Calculated properties

Al2Hf5N3 (R-3m, rhombohedral) | r²SCAN | V/N: 14.8 Å3/atom
CuInTe2 (I-42d, tetragonal) | r2SCAN+rVV10 | V/N: 29.8 Å3/atom; vs observed: volume 29.33 Å³/atom (diffraction)
cubic ScPb2TaO6 (Fm-3m, cubic), at 6 GPa | r²SCAN | V/N: 13.1 Å3/atom
Mg2WMoN4 (P-6m2, hexagonal) | r²SCAN | V/N: 9.7 Å3/atom
Cs3CaCe3S8 (R-3m, rhombohedral) | r2SCAN+rVV10 | V/N: 31.6 Å3/atom
Ba2AgAuIn (Pmmn, orthorhombic), 2 + 2 superlattice | PET-MAD-S 1.6 (machine-learned potential) | V/N: 31.3 Å3/atom
NaVF6 (C2/m, monoclinic) | r²SCAN | V/N: 15.6 Å3/atom
Rb4ZnCdGeSn (Cm, monoclinic) | PBEsol | V/N: 37.0 Å3/atom
In4N3P (Cm) | r²SCAN | V/N: 17.8 Å3/atom
YZrSb (P4/nmm, tetragonal) | OFR2 | V/N: 24.9 Å3/atom
Mg4P2O (I4/mmm) | r²SCAN | V/N: 15.5 Å3/atom
CsClF6 (R-3m, rhombohedral), -2% uniaxial strain along [11-20] | PBEsol (remark: doubtful: two programs disagree under PBEsol) | V/N: 18.2 Å3/atom